rVV10 predicts that a sheet of BrSbTe (P3m1) (5 layers thick) has an energy of cleavage of 0.54 J/m^2.

r2SCAN+rVV10 predicts that potassium lead magnesium chloride (KPbMgCl$_{6}$) (P$\bar{3}$1c) has a formation energy relative to the convex hull of 74 meV atom⁻¹, a cohesion energy of 3.24 eV per atom, a ρ of 3.08 g/cm³ and a formation energy E$_{f}$ calculated with spin–orbit coupling (SOC) of -1.682 eV per atom.

r2SCAN shifted to the HSE06 gap predicts that MnP$_{2}$S$_{6}$ (C2/c) has a lowest photon energy with direct absorption coefficient α$_{dir}$ ≥ 1 μm⁻¹ of 3.18 eV, a computed E$_{onset}$ − E$_{g}$ of 0.16 eV, a lowest photon energy with direct absorption coefficient α$_{dir}$ ≥ 10 μm⁻¹ of 3.36 eV, a direct absorption coefficient at 589 nm of 0.00 per μm and an ideal PCE at 0.5 μm absorber thickness (direct transitions only) of 3.0 %.

r2SCAN predicts that AlPS$_{3}$Se (P1) has an elastic constant C$_{45}$ of 0.6 GPa, an elastic constant C$_{46}$ of 1.4 GPa and an elastic constant C$_{56}$ of 0.7 GPa.

r2SCAN predicts that CoGa2 (I4/mmm) has a Co 3d electron count per atom (filled states) of 8.0, a Co 3d-band center vs. E$_{F}$ (occupied states) of -1.69 eV, a Ga 4s electron count per atom (filled states) of 1.1, a Ga 4s-band center vs. E$_{F}$ (occupied states) of -6.61 eV, a Ga 4p electron count per atom (filled states) of 2.1 and a Ga 4p-band center vs. E$_{F}$ (occupied states) of -3.70 eV.

Measurements on unstrained WC (P-6m2) find a volume of 10.32 Å³/atom (diffraction). HSE06 predicts that hexagonal WC (P-6m2) (-0.75% biaxial strain in the (11-20) plane) has a cell volume per atom of 10.2 Å³ per atom.

Experiment gives Na2SiO3 (Cmc21) a formation enthalpy of -1561.5 kJ/mol (orthorhombic, 298 K). BEEF-vdW, with its ensemble's spread gives disodium metasilicate (Cmc2$_{1}$) a formation energy of -2.39 eV per atom.

r2SCAN+rVV10 predicts that $\mathrm{I_{Se}}$ (site 6 of 8) in hafnium zirconium tantalum selenide (HfZrTa$_{2}$Se$_{8}$) (Cm) (1 out of 16) has a DOS within ~0.4 eV of E$_{F}$ of 0.358 states/eV per atom.

HSE06 predicts that strontium nickel ruthenium oxide (Sr$_{6}$NiRu$_{2}$O$_{12}$) (C2/m) has a size of the largest magnetic moment inside any nickel atomic sphere of 1.70 μ_B, a size of the largest magnetic moment inside any ruthenium atomic sphere of 1.55 μ_B and a size of the largest magnetic moment inside any oxygen atomic sphere of 0.19 μ_B.

HSE06+SOC gives holes in lithium uranium molybdenum oxide (Li$_{2}$UMo$_{2}$O$_{10}$) (P$\bar{1}$) (remark: The holes are so heavy that they may hop rather than move in bands, which the calculation assumes) an absolute Seebeck coefficient S(T = 600 K) at doping level N = 1e+18 cm⁻³ of 798 uV/K, an absolute Seebeck coefficient S(T = 600 K) at doping level N = 1e+19 cm⁻³ of 599 uV/K, an absolute Seebeck coefficient S(T = 600 K) at doping level N = 1e+20 cm⁻³ of 400 uV/K and an absolute Seebeck coefficient S(T = 600 K) at doping level N = 1e+21 cm⁻³ of 194 uV/K.

r2SCAN with HSE06 band edges predicts that crystalline CdTi/amorphous HfO$_{2}$, with 2 interfacial O atoms per nm² (remark: a learned potential made the glass; doubtful) has a hole barrier height of 4.311 eV.

r2SCAN gives titanium vanadium gallium nitride (TiVGaN) (P$\bar{3}$m1) an electric field gradient V$_{zz}$ at Ti of 1.23 ×10²¹ V/m², a Ti-site field-gradient asymmetry parameter of 0.00, an absolute value of the nuclear quadrupole coupling constant of titanium of 7.33 MHz, a max. NQR freq. (Ti) of 1.57 MHz, an electric field gradient V$_{zz}$ at V of -0.87 ×10²¹ V/m² and a V-site field-gradient asymmetry parameter of 0.00.